Calculated properties

CuGe2As3 [Imm2] by LDA => atomic volume 21.9 Å3/atom
Cd5SSeTe3 [Cm], +1.5% isotropic strain within the (001) plane by HSE06 => atomic volume 32.1 Å3/atom
NbSiAs [P4/nmm] by r2SCAN => atomic volume 16.2 Å3/atom; vs expt.: volume 16.04 Å³/atom (diffraction)
HgS2 [Pnnm] by r2SCAN => atomic volume 25.5 Å3/atom
HfTeSe [C2/m] by SCAN+rVV10 => atomic volume 28.1 Å3/atom
HfZnCu2Se4 [I-4] by PBEsol => atomic volume 22.4 Å3/atom
Mg5B4 [P-3m1] by r2SCAN => atomic volume 13.7 Å3/atom
HfAsTe [Immm] by r2SCAN+rVV10 => atomic volume 22.2 Å3/atom